DFT results

LiMnAs (P4/nmm) by r2SCAN+rVV10 => mean atomic volume 17 Å³ per atom [experimental value: volume 18.72 Å³/atom (diffraction)]
ordered Hf0.25Zr0.75N (I4/mmm, tetragonal) by MACE-MPA-0 (machine-learned potential) => mean atomic volume 12 Å³ per atom